DFT results

TlSbBr6 (space group C2/c, no. 15) | r²SCAN+rVV10 | mean atomic volume: 33 Å^3/atom
CsKF2 (space group R-3m) | PBEsol | mean atomic volume: 22 Å^3/atom
ZnMgCa5 (space group P4/mmm, no. 123) | r²SCAN | mean atomic volume: 35 Å^3/atom
NbNa3O4 (space group C2/m, no. 12) | r²SCAN | mean atomic volume: 12 Å^3/atom [expt.: volume 12.16 Å³/atom (20 K, diffraction)]
VTe3 (space group P21/m, no. 11) | rev-vdW-DF2 | mean atomic volume: 26 Å^3/atom
RhNiCo2W2 (space group C2, no. 5), +0.8% (001) biaxial strain | PBEsol | mean atomic volume: 13 Å^3/atom
Xe (space group Fm-3m, no. 225), at 8 gigapascals | rev-vdW-DF2 | mean atomic volume: 36 Å^3/atom
NbMoS4 (space group R3m), at 4.5 GPa | r²SCAN+D3(BJ) | mean atomic volume: 17 Å^3/atom